DFT results

RhMg (R-3m, No. 166) was studied in WC, where its mean density of states in a window of roughly ±0.4 eV centred on EF equals 0.782 states/eV per atom. Within HSE06, a chlorine atom occupying a sulfur lattice site in Sr₃B₂S₆ (C2/c, No. 15) (site 8f at 0.22 0.31 0.78) is found to have a (+1/-1) defect level above the top of the valence band of 2.50 eV and a (+1/-1) defect level below the bottom of the conduction band of 0.80 eV. Within r²SCAN, YScSe2O6F2 (Pm) (-0.8% biaxial strain in the (010) plane) is found to have a calculated band-gap energy of 4.05 eV. Within r²SCAN+rVV10, P-3m1 PtSe2(0001) on R-3m NaInSe2(11-20) (remark: this method failed a lab check: work of separation) is found to have a work of separation of 0.342 J m-2. Within r²SCANh, γ-GaSe (+0.5% uniaxial strain along [11-20]) is found to have a calculated Eg (direct) of 1.928 eV. In experiments on unstrained GaSe (R3m), the band gap is 2.0 eV. TiTa₃Nb₂ (Cmmm, No. 65) was studied in r²SCAN, where its unscreened plasma frequency equals 5.32 eV, its RMS Fermi velocity equals 3.78 ×10⁵ m/s, its ρλ equals 7.37 ×10⁻¹⁶ Ω m², its ħω_p,min equals 4.72 eV, its largest principal plasma frequency equals 6.14 eV and its product of resistivity and electron mean free path along the most favourable axis equals 5.56 ×10⁻¹⁶ Ω m². RhTeS₂ (C2/m, No. 12) (+1.6% biaxial strain in the (001) plane) was studied in N12, where its volume equals 21.0 A^3/atom. Within HSE06 + spin-orbit coupling, electrons as charge carriers in P (P-3m1, No. 164) is found to have a (PF/τ)_max (300 K) of 22 ×10¹⁰ W/(m K² s), a (PF/τ)_max (600 K) of 76 ×10¹⁰ W/(m K² s) and a (PF/τ)_max (900 K) of 150 ×10¹⁰ W/(m K² s). Within PET-OMAD-S (machine-learned potential), TaNbW2Mo8 (P-1) is found to have a bulk modulus B of 251 GPa. La₆Rh₃Pd (P2₁/m, No. 11) was studied in r²SCAN, where its g(EF) equals 0.76 per eV per atom. Within r²SCAN+rVV10 and r²SCAN, KNdSiS₄ (P2₁, No. 4) (remark: signs depend on the cell's orientation) is found to have a piezo constant e34 of -0.06 C m⁻² and a piezo constant e36 of 0.04 C m⁻². Within r²SCAN+rVV10, C₄H₄BrN₂O₃Rb (P2₁/c, No. 14) is found to have a ΔEf of -0.79 eV/atom. Within mBJ, ordered GaP₀.₇₅As₀.₂₅ (Amm2, No. 38) is found to have a calculated band-gap energy of 2.16 eV. Measurements on GaP0.75As0.25 (alloy, F-43m) find a band gap of 2.12 eV (300 K, indirect, single-crystal epitaxial film, optical measurement). Ag₃SbSe₄ (I-42m, No. 121) was studied in r²SCAN + spin-orbit coupling (remark: The undoped crystal's own electrons and holes change the coefficient by 10 μV/K or more up to 10¹⁹ per cm³ at 300 K, up to 10²⁰ at 600 K and up to 10²⁰ at 900 K, and the second set's often at heavier doping and lower temperature too. Those values, of which some even have their sign reversed, hang on the gap, and on giving electrons and holes the same relaxation time. r2SCAN can close a real gap. HSE06 gives these bands a gap of 0.45 eV), where its undoped electrical conductivity over relaxation time along the a axis at 300 K equals 0.55 ×10¹⁸ per Ω m s, its undoped electrical conductivity over relaxation time along the a axis at 600 K equals 1.6 ×10¹⁸ per Ω m s, its undoped electrical conductivity over relaxation time along the a axis at 900 K equals 3.4 ×10¹⁸ per Ω m s, its σcc/τ at zero doping and T = 300 K equals 0.54 ×10¹⁸ per Ω m s, its σcc/τ at zero doping and T = 600 K equals 1.6 ×10¹⁸ per Ω m s and its σcc/τ at zero doping and T = 900 K equals 3.2 ×10¹⁸ per Ω m s. Within PBEsol, the (001) face of V₂Mo₂C₃ (C2/m, No. 12) (10.2 Å film) is found to have a mean density of states in a window of roughly ±0.2 eV centred on EF of 0.612 states/eV per atom. A zinc atom occupying a silicon lattice site in C40 CrSi₂ (P6₂22, No. 180) (1 in 18) was studied in LDA, where its total spin magnetic moment of the cell equals 0.001 μ_B and its maximum atom-resolved spin moment equals 0.000 μ_B. BAl₃N₃P (Amm2, No. 38) was studied in PBEsol, where its ΔEf equals -0.95 eV/atom. Within DD-RSH-CAM, a vacant lithium site in Li₂In₂SiSe₆ (Cc, No. 9) (site 4a at 0 0.1 0) (remark: further charges may be stable) is found to have a (0/-1) defect level above the top of the valence band of 0.71 eV and a (0/-1) defect level below the bottom of the conduction band of 2.29 eV. Within r²SCAN+U, ahrensite (Fe₂SiO₄) (remark: without LO-TO splitting) is found to have a top zone-centre optical mode of 838 cm^-1. In experiments on Fe2SiO4 (Pnma), the highest zone-centre phonon is 947 cm⁻¹ (293 K, polarized Raman spectroscopy). Within r²SCAN + spin-orbit coupling, ordered W₀.₇₅Mo₀.₂₅Se₂ (P-6m2, No. 187) (remark: The undoped crystal's own electrons and holes change the coefficient by 10 μV/K or more up to 10¹⁸ per cm³ at 900 K, and the second set's often at heavier doping and lower temperature too. Those values hang on the gap, and on giving electrons and holes the same relaxation time. r2SCAN usually makes a gap too narrow. HSE06 gives these bands a gap of 1.31 eV) is found to have a ratio of electrical conductivity to relaxation time at 600 K without doping of 0.00052 ×10¹⁸ per Ω m s and a ratio of electrical conductivity to relaxation time at 900 K without doping of 0.024 ×10¹⁸ per Ω m s. Within PBEsol, (NH4)6Sb4(SO4)3F12 (P3) is found to have a unit cell dimension a of 17.199 angstrom and a unit-cell edge length c of 7.480 angstrom. Measurements on (NH4)6Sb4(SO4)3F12 (P3) find a = 17.104, c = 7.543 Å (trigonal, single crystal, 298 K, X-ray diffraction). Within LDA, In4C3 (R-3m) is found to have a lowest optical phonon frequency at Γ (imaginary shown as negative) of 62.66 cm^-1. Within r²SCAN, CaSc (P4/nmm, No. 129) is found to have a colour parameter L* of 85, a redness (a*) of -5, a CIELAB b* of 19 and a CIELAB chroma of 20. Mg₂VO₃ (Immm, No. 71) was studied in PBEsol+DMFT, where its calculated band-gap energy equals 3.15 eV. AuTa₂F₁₂ (P-1, No. 2) was studied in r²SCAN+rVV10, where its net magnetic moment μ equals 0.07 μB/atom. Within r²SCAN+rVV10, Au2InSbSe4 (P1) is found to have an average net Bader charge per Au atom of -0.04 e, an average net Bader charge per In atom of 1.11 e, an average net Bader charge per Sb atom of 0.99 e and an average net Bader charge per Se atom of -0.51 e. Rb5CuO2Te (P4/mmm) was studied in r²SCAN+rVV10, where its magnitude of the O quadrupole coupling constant equals 3.46 MHz, its highest pure quadrupole resonance frequency of oxygen equals 1.04 MHz, its Vzz at the Te nucleus equals 1.19 ×10²¹ V/m² and its quadrupole asymmetry parameter for tellurium equals 0.00. Within r²SCAN+U, Sr2CrSbO6 (C2/m) is found to have an elastic modulus c46 of 11.8 GPa. A neutral Cr-on-Pt antisite (next to 4 Hf and 8 Pt) in HfCrPt6 (P4/mmm) (32-atom cell) was studied in PBEsol, where its mean density of states in a window of roughly ±0.4 eV centred on EF equals 0.841 states/eV per atom, its spin polarization near the Fermi level equals 57.26 %, its total spin magnetic moment of the cell equals 16.01 μ_B and its maximum atom-resolved spin moment equals 3.046 μ_B. TlHfH2Cl8 (C2/m) was studied in r²SCAN+rVV10, where its light transmittance τv of a 10 nm layer equals 92 %, its width of the hyperbolic region equals 1.12 eV and its ⟨ε2^inter⟩ (800–2500 nm) equals 0.05. Within PBEsol, ordered Na₁.₅Li₀.₅SrO₂ (Cm, No. 8) (+1% biaxial strain in the (100) plane) (remark: without LO-TO splitting) is found to have a top zone-centre optical mode of 458 cm^-1. ScBa₂TaO₆ (Amm2, No. 38) was studied in PET-MAD-S 1.6+D3(BJ) (machine-learned potential), where its lowest optical phonon frequency at Γ (imaginary shown as negative) equals 77.82 cm^-1, its κl,avg (300 K) equals 6.119 W/(m K) and its orientation-averaged phonon thermal conductivity at 300 K for isotopically pure material equals 6.133 W/(m K).